Computed values

celestine (SrSO₄) was studied in DD-r²SCANH with spin-orbit coupling, where its calculated band gap equals 10.4 eV.

Within DFT-r2SCAN, cubic Ba₂AgBi in Fm3̄m, No. 225 is found to have a magnetic moment of 0.0 μB per atom.

orthorhombic Gd₂WO₆ in Ccce, No. 68 was studied in DFT-r2SCAN, where its formation energy equals -3.2 eV per atom. As measured, Gd2WO6 (C2/c) has a formation enthalpy of -2824 kJ/mol.

Within DFT-PBEsol, SnSi3 in Fmm2 is found to have a shear modulus (Hill average) of 34.39 GPa, a Young's modulus (Hill average) of 88.53 GPa, a Poisson's ratio (Hill average) of 0.287, a Vickers hardness (empirical estimate) of 5.194 GPa, a longitudinal speed of sound in a polycrystal of 5.785 km/s and a transverse speed of sound in a polycrystal of 3.163 km/s.

trigonal MnNiSb₂ in P3̄m1, No. 164 was studied in r²SCAN+rVV10, where its density equals 7.81 g/cm³, its energy above competing phases equals 64 meV/atom, its cohesive energy equals 3.71 eV/atom and its states at Fermi level equals 0.57 per eV per atom.

AuGa2 in Fm-3m (-1.2% uniaxial strain along [001]) was studied in DFT-r2SCAN, where its lowest optical phonon at the zone centre (negative if imaginary) equals 135.8 cm⁻¹.

Within DFT-PBEsol, cubic LiNiAlSi in F4̄3m, No. 216 is found to have a density of 4.29 g/cm³ and a states at Fermi level of 0.21 per eV per atom.

Ba5Te4I6 in P4/n was studied in r²SCAN+rVV10, where its volume equals 40 Å³ per atom.

Within DFT-PBE, tetragonal Pb₂ZrTiO₆ in P4mm, No. 99 is found to have a static dielectric constant of 78. In experiments on PbZr0.5Ti0.5O3 (tetragonal perovskite, mainly c-axis oriented, slight rhombohedral content, P4mm), the static permittivity is 250 (film, along c, 300 K, LCR meter).

Within DFT-r2SCAN, rhombohedral Ba₃BiMnF₅ in R3̄m, No. 166 is found to have a density of 5.63 g/cm³ and a cohesive energy of 4.84 eV/atom.

Within DFT-PBE, cubic AuCu₂ in Fd3̄m, No. 227 is found to have a density of states within about 0.2 eV of the Fermi level of 0.344 states/eV per atom.

Within DFT-r2SCAN, trigonal Cs₂O in P3̄m1, No. 164 is found to have an electronic permittivity of 4.09.

Within PET-MAD-S 1.6 (machine-learned potential), tetragonal TiSiC₂ in P4̄m2, No. 115 is found to have a lowest optical phonon at the zone centre (negative if imaginary) of 294.2 cm⁻¹, a mean lattice thermal conductivity at 300 K of 132.9 W/(m K), a lattice thermal conductivity across the c axis at 300 K of 148.6 W/(m K), a lattice thermal conductivity along the c axis at 300 K of 101.5 W/(m K) and a mean lattice thermal conductivity at 300 K with a single isotope of each element of 151.7 W/(m K).

Within r²SCAN+rVV10, trigonal InSn₂GeTe in P3̄m1, No. 164 is found to have a formation energy of -0.1 eV per atom.

tetragonal Sr₂Ca₃Ge₃ in I4̄2m, No. 121 was studied in DFT-r2SCAN, where its magnetic moment equals 0.0 μB per atom.

Within r²SCANh, tetragonal Li₄TeO₅ in I4/m, No. 87 is found to have a magnetic moment of 0.0 μB per atom.

Within DFT-r2SCAN, tetragonal V₅B₂Te in I4/mcm, No. 140 is found to have a formation energy of -0.5 eV per atom.

Within DFT-r2SCAN, monoclinic LaBi₃O₄S₂ in P2₁, No. 4 is found to have a formation energy of -1.6 eV per atom.

A two-dimensional structure of δ-GaSe (3 layers) was studied in DFT (LDA), where its surface ionization energy equals 5.4 eV. In experiments on GaSe (P-6m2), the surface ionisation energy is 5.4 eV (ultraviolet photoemission in ultrahigh vacuum).

orthorhombic NaSrPo₃ in Cmcm, No. 63 was studied in r²SCAN+rVV10, where its width of the clear window above the lowest plasmon equals 0.00 eV, its width of the hyperbolic range of photon energy equals 2.16 eV, its chroma C* equals 46, its lightness L* equals 80, its redness a* equals -3 and its yellowness b* equals 46.

monoclinic BaSnS₂ in Cc, No. 9 was studied in r²SCAN, static, by perturbation theory, where its powder-averaged static d equals 7.48 pm/V and its largest static d for like polarisations equals 15.36 pm/V.

rock-salt LiCl in Fm3̄m, No. 225 was studied in time-dependent LDA, where its main peak of electron energy loss by TDDFT equals 22.2 eV.

Ca2TeSe in P4/mmm was studied in PET-OMAD-S (machine-learned potential), where its volume equals 28 Å³ per atom.

LuC2 in I4/mmm (on the lattice of YC2) was studied in vdW-DF-cx, where its density of states within about 0.2 eV of the Fermi level equals 0.251 states/eV per atom and its mean Fermi velocity equals 9.575 10⁵ m/s.